Calculated properties

With r2SCAN+rVV10, we obtain for perovskite Ti3AlC(110) covered by hexagonal VP(10-10) a work of separation of 3.63 J/m², a minimum interfacial distance of 2.24 Å and a contact potential difference of 1.64 eV.

With r2SCAN+U, we obtain for monoclinic Co3Se4O10Cl2 (C2/m, monoclinic) a cell volume per atom of 15.0 Å3/atom.

With r²SCAN, we obtain for Sm2OS2 (P21/c) an αe of 2.85, a polaron binding energy for electrons of 129 meV, a hole polaron coupling constant (Froehlich alpha) of 2.06, a hole polaron binding energy of 93 meV and a mean longitudinal optical phonon energy of 44 meV.

Calculations on the ZrSeS/PtSe2 vdW heterojunction with r2SCAN+rVV10 with HSE06 band edges (remark: this method failed a lab check: barrier for holes) yield a valence band offset (PtSe2 relative to ZrSeS) of 0.340 eV.

With r²SCAN, we obtain for orthorhombic Pt2Co (Pnma, orthorhombic) a calculated electronic band gap of 0.00 eV.

Calculations on MgYScHfO6 (R3) (-3.6% biaxial strain in the (0001) plane) with MACE-MPA-0+D3(BJ) (machine-learned potential) yield a cell volume per atom of 11.7 Å3/atom.

Experimentally, ReBiO4 (Cmcm) has a volume of 13.20 Å³/atom (diffraction). With r²SCAN, we obtain for orthorhombic ReBiO4 (Cmcm, orthorhombic) a cell volume per atom of 13.3 Å3/atom.

With r2SCAN+rVV10, we obtain for orthorhombic InPbNa2Br5 (Cmc2_1, orthorhombic) an energy above the ground-state hull of 80 meV per atom, a cohesive energy per atom of 2.95 eV/atom, a density of 4.34 g/cm^3 and a formation energy per atom including spin-orbit coupling of -1.206 eV/atom.

Calculations on tetragonal BiIn2Sb(110) surface (I-42d, tetragonal) with r2SCAN+rVV10 yield a surface ionization potential of 4.49 eV.

With SCAN, we obtain for tetragonal Zr2Ba3O7 (I4/mmm, tetragonal) a cell volume per atom of 16.0 Å3/atom.

With r2SCAN with HSE06 band edges, we obtain for an O vacancy (V(O)) in rhombohedral GaInZnO4 (R3m, rhombohedral) (site 3a at 0 0 0.36, in the growth that favours it most) (remark: further charges may be stable) a defect formation energy E^f for a mid-gap Fermi level of -0.91 eV.

With r²SCAN, we obtain for orthorhombic Al5IrRhLa (Imm2, orthorhombic) a shear elastic modulus of 48.0 GPa, a Young's modulus E of 124 GPa, a Poisson's ratio (μ) of 0.29, a density of 6.42 g/cm^3, a bulk modulus B of 96.7 GPa and a universal anisotropy index A^U of 0.30.